Computed values

HSE06 hybrid DFT run on HgMg₃S₃Se (R3m) finished: lowest zone-centre optic mode frequency (negative when imaginary) = 31.03 cm^-1
r2SCAN meta-GGA run on Mo₂Ru₃Ni (P3m1), +2.25% shear strain between [11-20] and [1-100] finished: lowest zone-centre optic mode frequency (negative when imaginary) = 62.71 cm^-1
HSE06 hybrid DFT run on Ag₂GaBO₄ (I4̄) finished: lowest zone-centre optic mode frequency (negative when imaginary) = 74.55 cm^-1
HISS run on PdNi₂Al (P4/mmm), -1% uniaxial strain along [001] finished: lowest zone-centre optic mode frequency (negative when imaginary) = 142.4 cm^-1
DFT (PBEsol) run on MgYIr₂Ge₂ (P3̄m1) finished: lowest zone-centre optic mode frequency (negative when imaginary) = 79.47 cm^-1
r2SCAN meta-GGA run on Al₅As₄Sb (I4̄m2), +0.5% uniaxial strain along [001] finished: lowest zone-centre optic mode frequency (negative when imaginary) = 64.86 cm^-1, κl,avg (300 K) = 47.89 W/m·K, basal-plane (⊥ c) lattice thermal conductivity at T = 300 K = 56.94 W/m·K, orientation-averaged phonon thermal conductivity at 300 K for isotopically pure material = 48.42 W/m·K
DFT (PBEsol) run on Li₂CdSiS₂Te₂ (C2) finished: lowest zone-centre optic mode frequency (negative when imaginary) = 52.06 cm^-1
DFT-LDA run on Mg₂ScPb (P4/mmm) finished: lowest zone-centre optic mode frequency (negative when imaginary) = 128.8 cm^-1
GFN1-xTB (tight binding) run on brookite titanium dioxide finished: lowest zone-centre optic mode frequency (negative when imaginary) = 84.65 cm^-1
r2SCAN meta-GGA run on LiH (R3m), -3% biaxial strain in the (0001) plane finished: lowest zone-centre optic mode frequency (negative when imaginary) = 231.3 cm^-1, mean electronic dielectric constant ε∞ = 3.804, n_avg (long-wavelength limit, mean over directions) = 1.950, birefringence Δn (ne − no) = 0.030; vs lab value: unstrained LiH (Fm-3m): electronic permittivity 3.6 (low temperature), refractive index 1.9847 (at 589.2 nm, 298 K, prism refraction)
DFT (PBEsol) run on Mg6Zn4CdSi (Cmmm) finished: lowest zone-centre optic mode frequency (negative when imaginary) = 53.10 cm^-1
PET-OMat-S (machine-learned potential) run on ZrNbCGe (P-3m1) finished: lowest zone-centre optic mode frequency (negative when imaginary) = 89.49 cm^-1
MACE-MPA-0 (machine-learned potential) run on MgCdZnS3 (P3m1) finished: lowest zone-centre optic mode frequency (negative when imaginary) = 43.46 cm^-1
DFT (PBEsol) run on MgVO₃ (Cmcm) finished: lowest zone-centre optic mode frequency (negative when imaginary) = 89.52 cm^-1
r2SCAN meta-GGA run on PbCO2Cl (C2/m), +2% biaxial strain in the (010) plane finished: lowest zone-centre optic mode frequency (negative when imaginary) = 34.49 cm^-1, mean electronic dielectric constant ε∞ = 4.079, n_avg (long-wavelength limit, mean over directions) = 2.020
PET-OMat-S (machine-learned potential) run on NaBaAs (F-43m) finished: lowest zone-centre optic mode frequency (negative when imaginary) = 125.3 cm^-1, κl,avg (300 K) = 1.343 W/m·K, orientation-averaged phonon thermal conductivity at 300 K for isotopically pure material = 1.344 W/m·K
DFT (PBEsol) run on CsRbK₄Te₂H₂ (I4/mmm), -3% uniaxial strain along [110] finished: lowest zone-centre optic mode frequency (negative when imaginary) = -25.18 cm^-1, mean electronic dielectric constant ε∞ = 4.101, n_avg (long-wavelength limit, mean over directions) = 2.025
r2SCAN+D4 run on wurtzite ZnSe (P63mc), -4.5% biaxial strain in the (10-10) plane finished: lowest zone-centre optic mode frequency (negative when imaginary) = 44.28 cm^-1, mean electronic dielectric constant ε∞ = 6.335, n_avg (long-wavelength limit, mean over directions) = 2.517; vs lab value: unstrained ZnSe (F-43m): electronic permittivity 5.7, refractive index 2.61 (at 600 nm)
DFT (PBEsol) run on V₃Cr₂W₇ (Immm), +2.4% biaxial strain in the (100) plane finished: lowest zone-centre optic mode frequency (negative when imaginary) = 114.1 cm^-1
r2SCAN meta-GGA run on CdHgZnS₃ (P3m1) finished: lowest zone-centre optic mode frequency (negative when imaginary) = 25.17 cm^-1, κl,avg (300 K) = 1.828 W/m·K, basal-plane (⊥ c) lattice thermal conductivity at T = 300 K = 2.067 W/m·K, c-axis phonon thermal conductivity κph at T = 300 K = 1.348 W/m·K, orientation-averaged phonon thermal conductivity at 300 K for isotopically pure material = 1.851 W/m·K
r2SCAN meta-GGA run on LaAuO₂ (R3̄m) finished: lowest zone-centre optic mode frequency (negative when imaginary) = 82.33 cm^-1
rVV10 run on Cd₂MnI₆ (P3̄1m), on the lattice of Ca2MnI6 finished: lowest zone-centre optic mode frequency (negative when imaginary) = 31.52 cm^-1
MACE-MPA-0 (machine-learned potential) run on LiNbS3 (R3c) finished: lowest zone-centre optic mode frequency (negative when imaginary) = 52.10 cm^-1
Stillinger-Weber (force field) run on CdHgSTe (R3m), -2.4% biaxial strain in the (10-10) plane finished: lowest zone-centre optic mode frequency (negative when imaginary) = 31.97 cm^-1